Calculated properties

ordered Cd0.5Zn0.5Cl2 (#10) was studied in r²SCAN+rVV10, where its volume per atom equals 24.6 Å³ per atom.
Within PET-OMAD, quasi-harmonic to first order, on a structure that the potential relaxed and DFT didn't, HfCu2Si2 (I4/mmm) is found to have an orientationally averaged coefficient of linear thermal expansion α at room temperature from a machine-learned interatomic potential of 13.5 ppm/K, a linear thermal expansion coefficient along the a axis at room temperature from a machine-learning potential of 12.9 ppm/K and a linear thermal expansion coefficient along the b axis at room temperature from a machine-learned potential of 12.9 ppm/K.
Within PBEsol+DMFT at 600 K with a fixed double counting, paramagnetic, YZr3Co8In4 (#221) (double counting: fixed, kelvin: 600) is found to have a gap in the paramagnetic DMFT spectral function of 0.0 eV, a ratio of the DMFT effective mass to the band mass of 2.0, a DMFT electronic specific heat coefficient per formula unit of 113.3 mJ/(mol K²), a largest dynamically screened local magnetic moment along a single axis in the paramagnetic phase (DMFT) of 0.5 μ_B and a largest DMFT instantaneous on-site magnetic moment (z component) of 1.49 μ_B.
The (121) face of Sc3Cu4Ge4 (#71) was studied in r2SCAN meta-GGA (remark: on (121), nearest to Cu and Sc), where its Ea(NH3* dissociation, r2SCAN) equals 1.23 eV and its r2SCAN TS energy for NH3 dissociation relative to the gas-phase molecule and clean surface equals -0.02 eV.
ordered Mg0.5Zn0.5Te (#156) was studied in DFT-LDA, where its reciprocal of the direction-averaged inverse hole effective mass equals 0.287 m₀.
AgIrF7 (Imma) was studied in r2SCAN meta-GGA, where its magnetic moment per atom equals 0.20 μB per atom.
Within HSE06 hybrid DFT, CaIrO3-type Al2O3 (Cmcm) is found to have an E_form of -2.86 eV per atom. When Al2O3 (corundum, R-3c) is measured, the formation enthalpy is -1675 kJ/mol (298 K).
WIr2Ti (#123) was studied in DFT (PBEsol), where its E_form equals -0.53 eV per atom.
ordered Hg0.5Zn0.5S0.5Se0.5 (#156) was studied in PET-OMat-S (machine-learned potential), where its lowest optical-branch frequency at the BZ center (negative for an imaginary mode) equals 36.97 cm^-1.
Within DFT (PBEsol), sodium iodide (#225) is found to have a volume per atom of 32.9 Å³ per atom. Experimentally, NaI (Fm-3m) has a volume of 33.90 Å³/atom (diffraction).
CaGeSiO5 (#15) was studied in HSE06 hybrid DFT, where its E_form equals -2.60 eV per atom.
Within r2SCAN meta-GGA, L12 PtAu3 (Pm-3m) is found to have a polycrystalline transverse sound velocity of 1.008 km s⁻¹ and a Debye temperature ΘD from the average sound velocity of 133.1 K.